First-principles data

optB86b-vdW gives Y$_2$Mo$_4$O$_{15}$ (P2$_1$/c, #14) a cell volume per atom of 15.8 A^3/atom. Measurements on Y2Mo4O15 (P21/c) find a volume of 15.79 Å³/atom (293 K, diffraction). HSE06+D3 gives Li$_2$TeBr$_6$ (R$\bar{3}$, #148) a cell volume per atom of 28.4 A^3/atom.